Computed values

r²SCAN run on Na4PuHf3S8 (R-3m) finished: formation energy relative to the convex hull = 52 meV/atom, E_coh = 4.86 eV per atom, DOS at the Fermi level = 0.33 per eV per atom, unenhanced Sommerfeld coefficient γ = 12.5 mJ/(mol K²), ρ_calc = 5.75 g cm⁻³, ΔEf with SOC = -1.716 eV per atom
r²SCAN+rVV10 run on a-Si0.71La0.21B0.08OxNy (N/(N+O) = 0.67) (remark: a learned potential made the glass) finished: S_vib(300 K) = 1.68 k_B per atom, ZPVE = 100 meV/atom
r²SCAN run on V6W3Mo (P21/m) finished: formation energy relative to the convex hull = 6 meV/atom, E_coh = 5.83 eV per atom, DOS at the Fermi level = 0.87 per eV per atom, unenhanced Sommerfeld coefficient γ = 20.5 mJ/(mol K²), ρ_calc = 11.12 g cm⁻³, ΔEf with SOC = -0.069 eV per atom
r²SCAN+rVV10 run on BaSb (P-6m2) finished: heat capacity at constant volume (50 K) = 30.8 J/(mol K), heat capacity at constant volume (100 K) = 43.4 J/(mol K), heat capacity at constant volume (200 K) = 48.2 J/(mol K), heat capacity at constant volume (298 K) = 49.0 J/(mol K), heat capacity at constant volume (600 K) = 49.6 J/(mol K), heat capacity at constant volume (1000 K) = 49.8 J/(mol K)
PBEsol+DMFT run on A15 V3Ir finished: Sommerfeld coefficient γ = 8.096 mJ/(mol K²)
PBEsol+DMFT run on CuCo2Al3 (I4/mmm) finished: Sommerfeld coefficient γ = 8.922 mJ/(mol K²)
r²SCAN run on Sc3Cu4Ga7 (C2/m) finished: formation energy relative to the convex hull = 6 meV/atom, E_coh = 3.86 eV per atom, DOS at the Fermi level = 0.27 per eV per atom, unenhanced Sommerfeld coefficient γ = 8.8 mJ/(mol K²), ρ_calc = 6.65 g cm⁻³
r²SCAN run on yttrium platinum borocarbide (YPt2B2C) (I4/mmm) finished: heat capacity at constant volume (50 K) = 33.6 J/(mol K), heat capacity at constant volume (100 K) = 66.0 J/(mol K), heat capacity at constant volume (200 K) = 102.6 J/(mol K), heat capacity at constant volume (298 K) = 119.4 J/(mol K), heat capacity at constant volume (600 K) = 138.0 J/(mol K), heat capacity at constant volume (1000 K) = 144.6 J/(mol K)
PBEsol+DMFT run on Ni7Mg (Fm-3m), +1% equibiaxial strain in (001), other strain components zero finished: Sommerfeld coefficient γ = 113.12 mJ/(mol K²)
PBEsol+DMFT run on TiCr2AlC2 (P63/mmc) finished: Sommerfeld coefficient γ = 17.652 mJ/(mol K²)
r²SCAN run on Sr3Pd2Zn4 (C2/m) finished: formation energy relative to the convex hull = 33 meV/atom, E_coh = 2.59 eV per atom, DOS at the Fermi level = 0.49 per eV per atom, unenhanced Sommerfeld coefficient γ = 10.26 mJ/(mol K²), ρ_calc = 5.65 g cm⁻³
r²SCAN run on Ti5Pt (Cmmm) finished: formation energy relative to the convex hull = 80 meV/atom, E_coh = 5.23 eV per atom, DOS at the Fermi level = 0.73 per eV per atom, unenhanced Sommerfeld coefficient γ = 10.32 mJ/(mol K²), ρ_calc = 7.26 g cm⁻³, ΔEf with SOC = -0.384 eV per atom
PBEsol+DMFT run on CrHfWN3 (P3m1) finished: Sommerfeld coefficient γ = 11.340 mJ/(mol K²)
r²SCAN run on Zr4TiRu5 (P4/mmm) finished: formation energy relative to the convex hull = 26 meV/atom, E_coh = 6.61 eV per atom, DOS at the Fermi level = 0.26 per eV per atom, unenhanced Sommerfeld coefficient γ = 6.1 mJ/(mol K²), ρ_calc = 9.11 g cm⁻³
r²SCAN+U run on SrAmVO4 (I4mm) finished: formation energy relative to the convex hull = 6 meV/atom, DOS at the Fermi level = 0.59 per eV per atom, unenhanced Sommerfeld coefficient γ = 9.73 mJ/(mol K²), ρ_calc = 8.09 g cm⁻³, ΔEf with SOC = -3.011 eV per atom
r²SCAN run on Ba6Zn2N (P21/c) finished: formation energy relative to the convex hull = 25 meV/atom, E_coh = 2.49 eV per atom, DOS at the Fermi level = 0.40 per eV per atom, unenhanced Sommerfeld coefficient γ = 8.55 mJ/(mol K²), ρ_calc = 4.42 g cm⁻³
r²SCAN run on CaIr2Ga9 (P6/mmm) finished: formation energy relative to the convex hull = 53 meV/atom, E_coh = 3.88 eV per atom, DOS at the Fermi level = 0.15 per eV per atom, unenhanced Sommerfeld coefficient γ = 4.1 mJ/(mol K²), ρ_calc = 7.96 g cm⁻³, ΔEf with SOC = -0.388 eV per atom
r²SCAN+U run on BaCr2O4 (Pmmn) finished: V(300 K) = 13.62 Å3/atom, theoretical density at a temperature of 300 K = 5.32 g cm⁻³, static bulk modulus = 128 GPa, bulk modulus (0 K) = 126 GPa, bulk modulus (300 K) = 124 GPa, Cp at 300 K = 135.1 J/(mol K) [measured: volume = 13.37 Å³/atom (diffraction); BaCr2O4 (orthorhombic): density = 4.9 g/cm³]
r²SCAN run on Ca5Pt2Au2 (Cmce) finished: formation energy relative to the convex hull = 18 meV/atom, E_coh = 4.05 eV per atom, DOS at the Fermi level = 0.47 per eV per atom, unenhanced Sommerfeld coefficient γ = 9.99 mJ/(mol K²), ρ_calc = 7.24 g cm⁻³, ΔEf with SOC = -0.840 eV per atom
r²SCAN run on FeCoP2 (P21/m) finished: formation energy relative to the convex hull = 5 meV/atom, E_coh = 4.52 eV per atom, DOS at the Fermi level = 0.23 per eV per atom, unenhanced Sommerfeld coefficient γ = 2.16 mJ/(mol K²), ρ_calc = 6.56 g cm⁻³
r²SCAN+rVV10 run on NpS4Cl4 (C2/m) finished: formation energy relative to the convex hull = 62 meV/atom, E_coh = 3.65 eV per atom, DOS at the Fermi level = 0.19 per eV per atom, unenhanced Sommerfeld coefficient γ = 4.05 mJ/(mol K²), ρ_calc = 3.42 g cm⁻³, ΔEf with SOC = -1.148 eV per atom
PBEsol+DMFT run on RuAu2O5 (I4mm), with the lattice vectors of RuCu2O5 finished: Sommerfeld coefficient γ = 26.720 mJ/(mol K²)
r²SCAN run on Y2Rh4Sn3 (Cmce) finished: formation energy relative to the convex hull = 40 meV/atom, E_coh = 5.21 eV per atom, DOS at the Fermi level = 0.57 per eV per atom, unenhanced Sommerfeld coefficient γ = 11.97 mJ/(mol K²), ρ_calc = 8.96 g cm⁻³, ΔEf with SOC = -0.785 eV per atom
PBEsol run on BeRu3Ti4 (Im-3m) finished: orientation-averaged linear thermal expansion coefficient αL(300 K) = 6.933 10⁻⁶/K, Grüneisen parameter at 300 K = 1.605, constant-pressure heat capacity at 300 K = 180.88 J/(mol K), absolute entropy at 298.15 K = 198.08 J/(mol K)
r²SCAN run on La5Ru3Zn2 (I213) finished: formation energy relative to the convex hull = 0.0 meV/atom, E_coh = 4.54 eV per atom, DOS at the Fermi level = 0.45 per eV per atom, unenhanced Sommerfeld coefficient γ = 10.5 mJ/(mol K²), ρ_calc = 7.83 g cm⁻³
r²SCAN run on orthorhombic MnAl6 finished: vibrational contribution to the entropy at 50 K = 7.7 J/(mol K), vibrational contribution to the entropy at 100 K = 37.1 J/(mol K), vibrational contribution to the entropy at 200 K = 109.2 J/(mol K), vibrational contribution to the entropy at 298 K = 166.6 J/(mol K), vibrational contribution to the entropy at 600 K = 280.7 J/(mol K), vibrational contribution to the entropy at 1000 K = 368.2 J/(mol K)
r²SCAN run on Pt-doped Ag3Sn (Pt on 4/18 Ag sites) (remark: it fails the test of stability) finished: volume change relative to the constituent elements = -6.32 %, heat of formation = -0.131 eV/atom, E(compound) − E(competing phases) = 0.11 eV/atom
r²SCAN run on half-Heusler DyNiSb finished: vibrational contribution to the entropy at 50 K = 10.8 J/(mol K), vibrational contribution to the entropy at 100 K = 38.7 J/(mol K), vibrational contribution to the entropy at 200 K = 81.9 J/(mol K), vibrational contribution to the entropy at 298 K = 110.1 J/(mol K), vibrational contribution to the entropy at 600 K = 161.1 J/(mol K), vibrational contribution to the entropy at 1000 K = 199.2 J/(mol K)
r²SCAN run on YPd3Cu8 (P3m1) finished: formation energy relative to the convex hull = 93 meV/atom, E_coh = 4.17 eV per atom, DOS at the Fermi level = 0.38 per eV per atom, unenhanced Sommerfeld coefficient γ = 10.8 mJ/(mol K²), ρ_calc = 9.38 g cm⁻³
r²SCAN run on SrAgGa (Pnma) finished: formation energy relative to the convex hull = 69 meV/atom, E_coh = 2.88 eV per atom, DOS at the Fermi level = 0.49 per eV per atom, unenhanced Sommerfeld coefficient γ = 3.51 mJ/(mol K²), ρ_calc = 6.01 g cm⁻³
PBEsol+DMFT run on W5Mn3 (I4/mmm) finished: Sommerfeld coefficient γ = 45.208 mJ/(mol K²)
PBEsol+DMFT run on Ru6CuIr2Co6 (Cm) (remark: not the ground state) finished: Sommerfeld coefficient γ = 81.69 mJ/(mol K²)